Electron affinity
- chlorine: 349 kJ/mol
- argon: no stable anion
- potassium: 48 kJ/mol
- calcium: 2.4 kJ/mol
- scandium: 17 kJ/mol
- titanium: 7.3 kJ/mol
- vanadium: 51 kJ/mol
- chromium: 65 kJ/mol
- manganese: no stable anion
- iron: 15 kJ/mol